Calculated properties

RbMnBr2F (P4/mmm, no. 123)
functional: r2SCAN+U+rVV10
theoretical VBM–CBM gap: 4.24 eV

BeCdGeS3O (P1, no. 1), under biaxial strain of -2% in the (010) plane
functional: hybrid DFT (HSE06)
theoretical VBM–CBM gap: 2.96 eV

Co-Pt-Cu compound Co2PtCu2 (Immm, no. 71)
functional: hybrid DFT (HSE06)
theoretical VBM–CBM gap: 0.00 eV

CaB2O4 (C2/c, no. 15)
functional: hybrid DFT (HSE06)
theoretical VBM–CBM gap: 7.17 eV

NH4BF4 (Pnma, no. 62)
functional: hybrid DFT (HSE06)
theoretical VBM–CBM gap: 10.31 eV

barium iron arsenide (BaFe3As3) (P21/m, no. 11)
functional: hybrid DFT (HSE06)
theoretical VBM–CBM gap: 0.00 eV

Fe (R-3m, no. 166)
functional: hybrid DFT (HSE06)
theoretical VBM–CBM gap: 0.00 eV
experiment: Fe (Im-3m): band gap 0 eV (a metal, no gap)

barium manganese scandium oxide (Ba2MnScO6) (Fm-3m, no. 225)
functional: hybrid DFT (HSE06)
theoretical VBM–CBM gap: 0.00 eV

GeSeS (I212121)
functional: hybrid DFT (HSE06)
theoretical VBM–CBM gap: 2.72 eV

CaBiO(PO4) (P21/c, no. 14)
functional: hybrid DFT (HSE06)
theoretical VBM–CBM gap: 4.30 eV

Ba2PdCmO6 (Fm-3m)
functional: hybrid DFT (HSE06)
theoretical VBM–CBM gap: 0.00 eV

Tl-2234 (Tl2Ba2Ca3Cu4O12)
functional: hybrid DFT (HSE06)
theoretical VBM–CBM gap: 0.17 eV

2H-Ag, shear strain of +2.25% between the [11-20] and [0001] directions
functional: TPSS
theoretical VBM–CBM gap: 0.00 eV
experiment: unstrained Ag (phase not stated): band gap 0 eV (a metal, no gap)

RbAsCl3F (P1)
functional: hybrid DFT (HSE06)
theoretical VBM–CBM gap: 4.67 eV

copper silver cobalt bromide (CuAgCoBr4) (I-4, no. 82)
functional: DFT (r2SCAN)
theoretical VBM–CBM gap: 1.24 eV

strontium chromium oxide (Sr2Cr2O5) (Pmmm, no. 47), in the Sr2Ti2O5 lattice
functional: DFT (r2SCAN)
theoretical VBM–CBM gap: 0.00 eV